First-principles data

compound & symmetry & case & method & volume [Å³ per atom] & measured \\
\hline
LaPtAuGa2 & P4/nmm, No. 129 & - & DFT (PBEsol) & 19.7 & - \\
Cs2Li2PuO6 & R-3m & - & DFT (r2SCAN) & 17.4 & - \\
PbBe2ZnSe4 & Pm, No. 6 & - & PET-MAD-S 1.6 (machine-learned potential) & 22.6 & - \\
Na2CeMnS4 & Imma, No. 74 & - & DFT (r2SCAN) & 21.5 & - \\
CuS2 (copper disulphide) & R-3m, No. 166 & - & DFT (r2SCAN) & 17.2 & CuS2 (P21): volume 15.46 Å³/atom (293 K, diffraction) \\
PbCdSe2 & P3m1, No. 156 & - & MACE-MPA-0 (machine-learned potential) & 35.0 & - \\
Hf5TiC2N4 & C2/m, No. 12 & - & DFT (r2SCAN) & 11.5 & - \\
MgScCo4 & F-43m, No. 216 & - & DFT (PBEsol) & 12.9 & - \\
GeSi3 & Cc, No. 9 & ε_[100] = +3%, uniaxial & DFT (PBEsol) & 18.9 & - \\
CaNiIrP2 & I-4m2, No. 119 & - & DFT (r2SCAN) & 15.1 & - \\
Mg4TeSe2S & I-42m & - & DFT (r2SCAN) & 27.0 & - \\
PbSn2Se3 & Immm, No. 71 & ε_biax = +0.75% in the (001) plane & r2SCANh & 28.5 & - \\
CuTi(PO4)2 & P21/m, No. 11 & - & DFT (r2SCAN) & 11.7 & - \\
Y2NbRu2 & Immm, No. 71 & - & DFT (r2SCAN) & 21.1 & - \\
LiAlSn2O6 & Pmm2, No. 25 & - & rigid-ion Morse (force field) & 11.9 & - \\
C2H5ClZn & Pbca & - & r2SCAN+rVV10 & 10.7 & volume 11.48 Å³/atom (140 K, diffraction) \\
CaYAu5Ga2 & P4/mmm, No. 123 & - & DFT (r2SCAN) & 19.7 & - \\
YInAl2N4 & I-4, No. 82 & ε_biax = +4.5% in the (001) plane & DFT (r2SCAN) & 13.2 & - \\
Ga2TeSe2 & I41md, No. 109 & - & r2SCAN+rVV10 & 28.3 & volume 28.26 Å³/atom (diffraction) \\
Ge(SO4)2·2H2O & P21/c & - & r2SCAN+rVV10 & 9.5 & - \\
Ti2NbS6 & C2/m, No. 12 & - & r2SCAN+rVV10 & 19.9 & - \\
Sr4PBiO & I4mm, No. 107 & - & DFT (PBEsol) & 28.5 & - \\
GeSi8C & R3m, No. 160 & ε_[11-20] = -3%, uniaxial & DFT (r2SCAN) & 18.1 & - \\
La2PAs & P4/mmm, No. 123 & - & DFT (PBEsol) & 27.6 & - \\